Computed values

Within DFT (r2SCAN), monoclinic Ga2Au4Ag [C2/m, No. 12] is found to have a Drude plasma frequency of 5.76 eV, a root-mean-square Fermi velocity of 9.51 ×10⁵ m/s, a product of resistivity and mean free path of 14.7 ×10⁻¹⁶ Ω m², an ω_p,min of 5.08 eV, a maximum plasma energy ħω_p of 6.58 eV and a ρλ along the most favorable axis of 11.7 ×10⁻¹⁶ Ω m².
tetragonal MnMg4STe4 [I-4, No. 82] was studied in GW (G₀W₀@HSE06), where its calculated band gap equals 3.57 eV.
Within r2SCAN+rVV10, monoclinic C6H6CoN8O4 [C2/c, No. 15] is found to have an EFG V_zz (Co) of -16.2 ×10²¹ V/m², an EFG asymmetry parameter η at the Co site of 0.35, an unsigned quadrupole coupling constant (QCC) of Co of 165 MHz and a Co NQR frequency ν_NQR (highest line) of 34.8 MHz.
tetragonal NbSrO2N [P4mm, No. 99] was studied in DFT (r2SCAN), where its unsigned quadrupole coupling constant (QCC) of Nb equals 36.6 MHz, its Nb NQR frequency ν_NQR (highest line) equals 6.10 MHz, its EFG V_zz (O) equals 2.26 ×10²¹ V/m², its EFG asymmetry parameter η at the O site equals 0.94, its unsigned quadrupole coupling constant (QCC) of O equals 1.40 MHz and its O NQR frequency ν_NQR (highest line) equals 0.374 MHz.
tetragonal Pd2Y2La [P4/mbm, No. 127] was studied in DFT (r2SCAN), where its cell volume per atom equals 25.0 Å^3/atom.
C14H12ClN5 [P-1] was studied in r2SCAN+rVV10, where its formation enthalpy equals 0.01 eV atom⁻¹.
A vacancy on the W sublattice (V_W) in monoclinic W2LaRbO8 [C2/m, No. 12] (Wyckoff position 4i (0.3, 0, 0.07)) was studied in hybrid DFT (HSE06), where its (-3/-6) level relative to the valence band maximum equals 4.16 eV and its (-3/-6) level's depth below the conduction band minimum equals 1.04 eV.
The (100) surface plane of tetragonal Ga2ZnCuLa [I-4m2, No. 119] (8.5 Å slab) was studied in DFT (PBEsol), where its electronic density of states near the Fermi level (within about 0.2 eV) equals 0.683 states/eV per atom.
triclinic NbI2Br2Cl [P-1, No. 2] was studied in r2SCAN+rVV10, where its cell volume per atom equals 33.3 Å^3/atom.
Within DFT (r2SCAN), orthorhombic Sn3Ga3Sc2 [Pmmm, No. 47] is found to have an elastic shear modulus of 18.3 GPa, a Young's modulus of 50.5 GPa, a Poisson ratio of 0.38, a ρ of 6.54 g/cc, a hydrostatic bulk modulus of 71.5 GPa and an elastic anisotropy index Aᵁ of 0.89.
sillenite-type TiBi12O20 was studied in DFT (r2SCAN), where its average linear thermal expansivity at T = 300 K equals 17.2 ppm/°C, its mean CLTE, 300 K to 1000 K equals 18.0 ppm/°C, its thermodynamic Gruneisen parameter (300 K) equals 1.46, its (∂P/∂T)_V at 300 K equals 3.1 MPa/K, its ΔV_ZP/V_static equals 0.58 % of volume and its 300 K volume equals 16.45 Å^3/atom. As measured, it has a volume of 16.09 Å³/atom (293 K, diffraction).
orthorhombic AlNaP2S6 [Fdd2, No. 43] was studied in DFT (r2SCAN), where its Bader volume averaged over Na sites equals 9.8 Å³, its Bader volume averaged over Al sites equals 4.8 Å³, its Bader volume averaged over P sites equals 11.0 Å³ and its Bader volume averaged over S sites equals 32.4 Å³.
Within DFT (r2SCAN), cubic InCu6Y12 [Im-3, No. 204] is found to have a Bader volume averaged over Y sites of 20.9 Å³, a Bader volume averaged over Cu sites of 28.1 Å³ and a Bader volume averaged over In sites of 49.5 Å³.
Within DFT (r2SCAN), V3Rh7 [C2/m] is found to have a cell volume per atom of 13.5 Å^3/atom.
Electron carriers in InZr2C MAX phase was studied in r2SCAN + spin-orbit coupling (remark: The undoped crystal's own electrons and holes change the coefficient by 10 μV/K or more up to 10²¹ per cm³ at 300 K, up to 10²¹ at 600 K and up to 10²¹ at 900 K, and the second set's often at heavier doping and lower temperature too. Those values, of which some even have their sign reversed, hang on the overlap, and on giving electrons and holes the same relaxation time. r2SCAN can close a real gap. HSE06 gives these bands no gap), where its thermoelectric power (TEP) at 300 K with doping of 1e+18 per cubic centimetre equals 3 uV/K, its thermoelectric power (TEP) at 300 K with doping of 1e+19 per cubic centimetre equals 3 uV/K, its thermoelectric power (TEP) at 300 K with doping of 1e+20 per cubic centimetre equals 3 uV/K and its thermoelectric power (TEP) at 300 K with doping of 1e+21 per cubic centimetre equals 3 uV/K.
Ti2N on AlN(000-1) was studied in r2SCAN with HSE06 band edges (remark: this method failed its lab check), where its n-type Schottky barrier equals 2.13 eV and its p-type Schottky barrier equals 3.48 eV.
Within hybrid DFT (HSE06), tetragonal Bi2Y3As [I4/mmm, No. 139] is found to have a calculated band gap of 0.00 eV.
Within DFT (r2SCAN), rhombohedral BiK2Si3O9 [R3, No. 146] is found to have a mean atoms-in-molecules (AIM) charge on K of 0.89 e, a mean atoms-in-molecules (AIM) charge on Bi of 2.40 e, a mean atoms-in-molecules (AIM) charge on Si of 3.32 e and a mean atoms-in-molecules (AIM) charge on O of -1.57 e.
Within DFT (r2SCAN), orthorhombic MoTi3Si4 [Pmmm, No. 47] ((001)-plane biaxial strain: -1.5%) is found to have a cell parameter a of 3.469 Å, a b-axis length of 4.286 Å, a cell length c of 7.631 Å, a ρ of 5.150 g/cc, an average nearest-neighbor distance of 2.575 Å and a minimum first-shell coordination distance d_min of Ti of 2.572 Å.
orthorhombic MgBa2AsP [Cmc21, No. 36] was studied in r2SCAN+rVV10 shifted to the HSE06 gap, where its refractive index along the a axis at 589 nm equals 3.35, its refractive index along the b axis at 589 nm equals 3.36 and its real part of the refractive index for E ∥ c at 589 nm equals 3.47.
Within r2SCAN+U and HSE06, Ca2AlCrO5 [Ima2] is found to have a stiffness matrix element C44 of 90.2 GPa, a stiffness matrix element C55 of 72.0 GPa and a stiffness matrix element C66 of 86.5 GPa.
Free holes in tetragonal BiAlPd2Zr2 [I-42d, No. 122] was studied in r2SCAN + spin-orbit coupling (remark: The undoped crystal's own electrons and holes change the coefficient by 10 μV/K or more up to 10¹⁹ per cm³ at 600 K and up to 10²⁰ at 900 K, and the second set's often at heavier doping and lower temperature too. Those values, of which some even have their sign reversed, hang on the gap, and on giving electrons and holes the same relaxation time. HSE06 gives these bands a gap of 0.68 eV), where its thermoelectric power (TEP) at 600 K with doping of 1e+18 per cubic centimetre equals 106 uV/K, its thermoelectric power (TEP) at 600 K with doping of 1e+19 per cubic centimetre equals 527 uV/K, its thermoelectric power (TEP) at 600 K with doping of 1e+20 per cubic centimetre equals 351 uV/K and its thermoelectric power (TEP) at 600 K with doping of 1e+21 per cubic centimetre equals 165 uV/K.
Within DFT (r2SCAN), rhombohedral Ni3TlSe3 [R-3, No. 148] is found to have a cell volume per atom of 21.0 Å^3/atom.
Within DFT (r2SCAN), the (01-15) surface plane of rhombohedral Cr4NbC2N [R-3m, No. 166] is found to have a surface energy σ of 1.98 J m-2.